Computed values

r²SCAN + spin-orbit coupling gives electrons in the conduction band of ZnHgO2 in R-3m, #166 (remark: The undoped crystal's own electrons and holes change the coefficient by 10 μV/K or more up to 10¹⁸ per cm³ at 900 K, and the second set's often at heavier doping and lower temperature too. Those values hang on the gap, and on giving electrons and holes the same relaxation time. r2SCAN usually makes a gap too narrow. HSE06 gives these bands a gap of 2.28 eV) a peak thermoelectric power factor per relaxation time at 300 K for a thermopower magnitude of 100 μV/K or more of 2.8 ×10¹⁰ W/(m K² s) and a peak thermoelectric power factor per relaxation time at 600 K for a thermopower magnitude of 100 μV/K or more of 8.2 ×10¹⁰ W/(m K² s).

r²SCAN+rVV10 predicts that AcKSeS in R3m, #160 has a principal component of the electric field gradient at the selenium site of 0.89 ×10²¹ V/m², an asymmetry parameter η of the Se EFG tensor of 0.00, a principal component of the electric field gradient at the sulfur site of -0.032 ×10²¹ V/m², an asymmetry parameter η of the S EFG tensor of 0.00, a S quadrupolar coupling constant CQ (absolute value) of 0.053 MHz and a frequency of the uppermost S NQR line of 0.027 MHz.

hybrid DFT (HSE06) predicts that ZrFeF6 in R-3, #148 has a calculated bandgap energy of 3.88 eV.

r²SCAN+rVV10 with HSE06 band edges gives the orthorhombic PbO (100)/cubic AlP (110) heterointerface a valence-band offset (PbO minus AlP) of 0.531 eV and a conduction-band offset (PbO minus AlP) of 1.17 eV.

r²SCAN + spin-orbit coupling predicts that Ag2TiO3 in C2/c has a ratio of electrical conductivity to relaxation time along the highest-conductivity axis at 900 K without doping of 0.00059 ×10¹⁸ per Ω m s, an undoped electrical conductivity over relaxation time along the second principal axis at 900 K of 0.00055 ×10¹⁸ per Ω m s and a σ/τ (no doping, third principal direction, T = 900 K) of 0.00026 ×10¹⁸ per Ω m s.

DFT (r2SCAN) predicts that Ru3Ba2B5 in C2, #5 has a ⟨V_Bader⟩(Ba) of 23.6 Å3, a ⟨V_Bader⟩(Ru) of 17.6 Å3 and a ⟨V_Bader⟩(B) of 10.3 Å3.

DFT (r2SCAN) gives La3In3AlGe2 in P-62m an interband ε2 at 0.5 eV of 45, an interband ε2 at 0.75 eV of 55, an interband ε2 at 1 eV of 62, an interband ε2 at 1.25 eV of 44, an interband ε2 at 1.5 eV of 31 and an interband ε2 at 2 eV of 21.

r²SCAN+rVV10 predicts that K2PoCl6 in P2_1/c, #14 has a principal component of the electric field gradient at the potassium site of -0.52 ×10²¹ V/m², an asymmetry parameter η of the K EFG tensor of 0.63, a K quadrupolar coupling constant CQ (absolute value) of 0.758 MHz, a frequency of the uppermost K NQR line of 0.404 MHz, a principal component of the electric field gradient at the polonium site of -3.99 ×10²¹ V/m² and an asymmetry parameter η of the Po EFG tensor of 0.21.

r²SCAN+U predicts that La2FeAlO6 in R-3 has a thermal-conductivity-weighted median phonon mean free path Λ50 at 300 K (Boltzmann transport, r2SCAN with Hubbard U) of 3.3 nm and a 4-phonon to total scattering rate ratio τ_4ph⁻¹/τ_tot⁻¹ for heat-carrying modes (phonon BTE, r2SCAN+U, 300 K) of 15.4 %.

rMS-RPBEl gives ZnZr6P2 in P-62m, #189 a density of states within about 0.2 eV of the Fermi energy of 0.806 states/eV per atom.

r²SCAN+rVV10 with HSE06 band edges predicts that Sb on Zn's site in CaZn2Sb2 in P-3m1 (in the growth that favours it most) (remark: further charges may be stable) has a defect formation enthalpy with the Fermi energy at midgap of 2.00 eV.

r²SCAN+rVV10 shifted to the HSE06 gap predicts that C8H19NO8 in P-1 has an E_onset (direct absorption, α = 1/μm) of 6.55 eV, a calculated blueshift of the absorption onset from the bandgap of 0.01 eV, an E_onset (direct absorption, α = 10/μm) of 6.71 eV, a direct optical absorption coefficient α at λ = 589 nm of 0.00 per μm and a theoretical maximum power conversion efficiency of a 0.5 μm thick solar cell from direct absorption of 0.0 %.

DFT (r2SCAN) gives Pt3Rh4W2 in C2/m, #12 an E_form of -0.21 eV per atom.

DFT (r2SCAN) gives the neutral rhodium vacancy in antiperovskite RhMn3N in Pm-3m, #221 (Rh-rich) an E_f (unrelaxed) of 2.01 eV and a change in total magnetic moment of 0.7 μ_B.

DFT (r2SCAN) predicts that HfSbAs in P4/nmm, #129 has a reflectivity (450 nm) of 49 %, a reflectivity (550 nm) of 56 %, a reflectivity (633 nm) of 56 % and a reflectivity (650 nm) of 55 %.

PET-OMat-S+D3(BJ) (machine-learned potential) gives Al2PbBr6 in R3 a bulk modulus K of 9 GPa.

DFT (r2SCAN) gives IrSc6O12 (0001) in R-3, #148 (terminated by 3 O, with 3 O and 3 Sc beneath) an Ir magnetic moment (topmost sites, within atomic spheres) of 1.10 μ_B.

DFT (LDA) gives manganese substituting for iron in FeAsO4 in P-1, #2 (1 in 10) a net magnetic moment of the simulation cell (spin only) of 1 μ_B and a largest on-site spin moment of 4.054 μ_B.

r²SCAN with HSE06 band edges gives an indium antisite on the vanadium site in VInO4-III (in the growth that favours it most) an E_form at the VBM (q = +4) of -0.03 eV, an E_form at the VBM (q = +3) of -0.55 eV, an E_form at the VBM (q = +2) of -0.10 eV, an E_form at the VBM (q = +1) of 1.65 eV, an E_form at the VBM (q = -1) of 6.82 eV and an E_form at the VBM (q = -2) of 9.40 eV.

DFT (r2SCAN) predicts that the (110) surface of InGa2Al2Sb5 in C2 has a surface energy of 0.62 J m⁻².

QSGW predicts that WCaBa2O6 in Fm-3m, #225 has a calculated bandgap energy of 5.43 eV. In the lab, WCaBa2O6 (I4/m) shows an optical gap of 3.6 eV (at room temperature, from the onset of optical absorption).

DFT (r2SCAN) predicts that FeNi7 in Fm-3m has a distance between the nearest iron and nickel atoms of 2.47 Å and a shortest Ni–Ni bond length of 2.47 Å.

DFT (r2SCAN) gives EuHo2S4 in Pnma (remark: 4f levels left out) a calculated bandgap energy of 0.18 eV.

mBEEF predicts that In2S3 in Cc, #9 (-1.5% uniaxial strain along [010]) has a reciprocal of the direction-averaged inverse hole effective mass of 1.241 m0.

r²SCAN+rVV10 shifted to the HSE06 gap gives PuSI in Pmmn an index of refraction for a-polarized light (589 nm) of 2.55, a real part of the refractive index for E ∥ b at 589 nm of 2.78 and a RI at 589 nm (along c) of 2.27.

r²SCAN+rVV10 gives BeSnSb2 in I-42d an average Bader charge of Be of 1.46 e, an average Bader charge of Sn of 0.34 e and an average Bader charge of Sb of -0.90 e.

DFT (r2SCAN) predicts that Al2GaCo (001) in Cmcm, #63 (Al-terminated, with CoGa beneath) has a Co magnetic moment (topmost sites, within atomic spheres) of 0.64 μ_B.

HISS predicts that Ni3PdRh3Fe7 in P4mm, #99 (remark: doubtful: the run may have ended in a false, metastable or unconverged electronic or spin state) has a largest on-site spin moment of 3.444 μ_B.

DFT (r2SCAN) gives ZrNiIrZn in I-4m2 a width of the energy range where the principal components of Re ε differ in sign of 0.00 eV and an average interband ε₂ between 800 and 2500 nm of 29.

DFT (r2SCAN) predicts that Fe11MoC4 in P1, #1 has a principal component of the electric field gradient at the molybdenum site of 8.05 ×10²¹ V/m², an asymmetry parameter η of the Mo EFG tensor of 0.40, a Mo quadrupolar coupling constant CQ (absolute value) of 4.28 MHz and a frequency of the uppermost Mo NQR line of 1.25 MHz.

r²SCAN+rVV10 predicts that InIBr in C2, #5 has a distance between the nearest indium and bromine atoms of 2.54 Å and a distance between the nearest indium and iodine atoms of 2.72 Å.

r²SCAN+U shifted to the HSE06 gap gives Co2RbF6 in C2/m, #12 a calculated blueshift of the absorption onset from the bandgap of 0.00 eV, an E_onset (direct absorption, α = 10/μm) of 0.56 eV and a direct optical absorption coefficient α at λ = 589 nm of 0.11 per μm.